First-principles data

Calculations on Tb2ZnGa3 (P3m1) with a learned potential, Reuss's bound at 300 K, on a structure that the potential relaxed and DFT didn't yield a KR (300 K, MLIP) of 74.1 GPa.

Calculations on TlPbOF (Pmc21, no. 26) with r2SCAN+rVV10 yield a static relative permittivity of 27.5.

Calculations on β-CsCoO2 with r2SCAN+U yield a density of 4.81 g/cm^3 and a formation energy with respect to competing phases of -32 meV atom⁻¹.

Calculations on cubic CsCdCl3 (Pm-3m, no. 221) with DFT-PBEsol yield a lowest Γ-point phonon frequency excluding acoustic modes (imaginary reported as negative) of 45.88 cm-1.

Calculations on BaSrHf2O6 (P4/mmm) with DFT-PBE yield a density of 7.764 g/cm^3, an average distance from each atom to its closest neighbor of 2.248 Å, a unit-cell edge length a of 4.170 Å, a c lattice constant of 8.339 Å and an average bond length from Hf to its 6 closest atoms of 2.085 Å.

With GW (G₀W₀@LDA), we obtain for CaMg2Bi2 (P-3m1, no. 164) a calculated bandgap of 1.06 eV.

With r2SCAN+D3(BJ)-ATM, we obtain for antifluorite Mg2Sn (Fm-3m, no. 225) an average volume per atom of 25.4 Å^3/atom. Experiment gives it a volume of 25.80 Å³/atom (diffraction).

With r2SCAN with independent particles and HSE06's gap, where absorption reaches 1 per μm, we obtain for KAgO2 (Cmcm) (remark: by direct transitions alone, 0.62 eV above the indirect gap) a photon energy at α = 1 × 10⁴ cm⁻¹ of 3.28 eV.

With DFT (r2SCAN), we obtain for Cs2IrH5 (Fmm2) a calculated direct band gap of 2.00 eV.

With r2SCAN+rVV10, we obtain for RbSrSb (P4/nmm, no. 129) a calculated bandgap of 1.67 eV.

With TASK, we obtain for Ra2SrBr6 (P-62m, no. 189) a calculated offset of the lowest direct gap above the band gap from the TASK meta-GGA of 0.00 eV.

Calculations on Ni(OH)3·H2O (Pc, no. 7) with DFT (r2SCAN) yield a net magnetization of 0.10 μ_B/atom.

With r2SCAN+rVV10, we obtain for chalcopyrite BeCN2 an average volume per atom of 6.1 Å^3/atom.

With r2SCAN+rVV10, we obtain for NaCaTaS4 (Pnma) a ΔEf of -1.56 eV atom⁻¹.

With PBE+D3(BJ), we obtain for 2H-SnS2 an effective mass of electrons of 0.38 m₀.

With hybrid DFT (HSE06), we obtain for BiB2O4F (P32, no. 145) a ΔEf of -2.27 eV atom⁻¹.

With EAM (force field), we obtain for Ti2PtAl (I4/mmm, no. 139) (remark: doubtful: it relaxed to a cell whose proportions differ from the given one's by over 8%; without LO-TO splitting) an ω_max(Γ) of 305 cm-1.

With DFT-PBEsol, we obtain for Ba2AlTaO6 (P4/mmm, no. 123) (remark: doubtful) a static relative permittivity of 37.8.

With r2SCAN+rVV10, we obtain for Cs2TaO3F (Cmmm) a density of 6.77 g/cm^3 and a cohesive energy Ec of 5.58 eV atom⁻¹.

Calculations on LiFeP (P4/nmm, no. 129) with DFT (r2SCAN) yield a density of 3.71 g/cm^3, a formation energy with respect to competing phases of -35 meV atom⁻¹, a cohesive energy Ec of 3.81 eV atom⁻¹ and a D(EF) of 0.11 per eV per atom.

Calculations on InGaN2 (P-4m2, no. 115) with DFT-PBEsol yield a ΔEf of -0.27 eV atom⁻¹.

With DFT (r2SCAN), we obtain for LiNbTe2 (P-3m1) a density of 6.11 g/cm^3, a formation energy with respect to competing phases of 123 meV atom⁻¹, a cohesive energy Ec of 3.81 eV atom⁻¹ and a D(EF) of 0.41 per eV per atom.

Calculations on Ba3RhPt2As3 (P-62m, no. 189) with DFT (r2SCAN) yield an average volume per atom of 25.9 Å^3/atom.

Calculations on CaMnTc2O6 (R3, no. 146) (transition: Curie) with r2SCAN+U fit to orders, Monte Carlo yield a Curie temperature from energy mapping of 559 K.